Simulation summary

copper cadmium indium selenide CuCd2InSe4 in Cm | HSE | calculated min. direct gap 0.70 eV | calculated electronic band gap E_g with SOC included 0.66 eV | calculated direct gap E_g,dir with spin-orbit coupling included 0.66 eV; vs lab value: CuCd2InSe4 (alloy, F-43m): band gap = 1.05 eV
AgTa(AsO4)2 in P-3m1 | HSE | calculated min. direct gap 4.89 eV | calculated electronic band gap E_g with SOC included 4.50 eV | calculated direct gap E_g,dir with spin-orbit coupling included 4.74 eV
LiCu2AsS4 in I-4 | HSE | calculated min. direct gap 1.91 eV | calculated electronic band gap E_g with SOC included 1.70 eV | volumetric mass density 3.71 g/cm3 | formation energy ΔE_cp relative to the most competing phases 17 meV/atom
H2Te2S4 in P1 | r²SCAN+rVV10 | calculated min. direct gap 1.62 eV | calculated electronic band gap E_g with SOC included 1.42 eV
Cs2PuI4Br2 in C2/m | r²SCAN+U | calculated min. direct gap 0.85 eV | calculated electronic band gap E_g with SOC included 0.91 eV
copper indium gallium telluride Cu2InGaTe4 in I-42m | HSE | calculated min. direct gap 0.80 eV; vs lab value: Cu2InGaTe4 (alloy, I-42d): band gap = 1.27 eV (film, optical absorption)
C6H7NO3S in Pca2_1 | HSE | calculated min. direct gap 5.52 eV | calculated electronic band gap E_g with SOC included 5.51 eV
chalcopyrite copper aluminum ditelluride, on the r2SCAN+rVV10 structure | HSE06 with spin-orbit coupling | calculated min. direct gap 2.05 eV; vs lab value: band gap = 2.18 eV (single crystal, 80 K, absorption edge from transmission and reflection)